CuGaTeSe (I-42d), disordered solid solution / HSE / calculated band gap with spin-orbit coupling 1.08 eV / calculated gap bowing 0.88 eV [expt.: CuGaTeSe (I-42d): band gap 1.5 eV (film, optical transmittance and reflectance)]
Heusler Ni2ZrIn (Fm-3m) / r²SCAN / plasma frequency 4.24 eV / rms Fermi velocity 3.64 ×10⁵ m/s / resistivity times mean free path 10.5 ×10⁻¹⁶ Ω m²
Cs2O8P2V (Pnma) / r²SCAN+U / field gradient Vzz (V) 8.19 ×10²¹ V/m² / field gradient's asymmetry (V) 0.02 / quadrupole coupling size (V) 10.3 MHz / highest NQR line (V) 2.21 MHz / field gradient Vzz (P) 5.91 ×10²¹ V/m² / field gradient's asymmetry (P) 0.72
Fd-3m LiGa(111) deposited on R-3m CaUO4(01-12) / r²SCAN+rVV10 (remark: this method failed a lab check: work of separation) / work of separation 1.06 J/m²
AsCuGa2S2 (I-4m2) / PET-MAD-S 1.6 (machine-learned potential) / volume 20 Å³ per atom
As4Ni2Pd2Ti2Zr (Pm) / r²SCAN / electrons per atom (filled shells, Pd 4d) 9.2 / band centre from the Fermi level (filled shells, Pd 4d) -3.74 eV / electrons per atom (filled shells, As 4s) 1.6 / band centre from the Fermi level (filled shells, As 4s) -12.16 eV / electrons per atom (filled shells, As 4p) 3.8 / band centre from the Fermi level (filled shells, As 4p) -4.29 eV
K3TiNb2O9 (P-3m1), neutral O interstitial, 30-atom cell, from the pure elements / GGA-PBEsol / formation energy 0.8 eV
VNb2Mn3 (P4/mmm), on the lattice of TaNb2Mn3 / HSE (remark: without LO-TO splitting) / highest zone-center phonon frequency 334 cm⁻¹
As2SbSc4Se (P2/m) / r²SCAN / plasma frequency 3.58 eV / rms Fermi velocity 6.26 ×10⁵ m/s / resistivity times mean free path 24.1 ×10⁻¹⁶ Ω m² / lowest plasma frequency 3.46 eV / highest plasma frequency 3.65 eV / resistivity times mean free path along best axis 23.6 ×10⁻¹⁶ Ω m²
AgGe4Ni3Y2 (C222) / HSEsol / density of states within about 0.4 eV of the Fermi level 0.330 states/eV per atom
H2KO2P (C2/c) / r²SCAN+rVV10 / formation energy -1.5 eV per atom
Cu5Si3 (P21/m) / r²SCAN / formation energy 0.0 eV per atom
C9H7ClN2 (P-1) / r²SCAN+rVV10 / energy above hull 274 meV/atom / cohesive energy 5.11 eV/atom / density 1.57 g/cm³
GaNO6Zn2 (Ima2) / r²SCAN+rVV10 / volume 12 Å³ per atom
(110)-oriented Cu4GdMn surface (F-43m) / r²SCAN / surface energy 1.6 J/m²
CHf6N5 (C2/m) / r²SCAN / states at Fermi level with spin-orbit coupling 0.24 per eV per atom / cohesive energy with spin-orbit coupling 7.43 eV/atom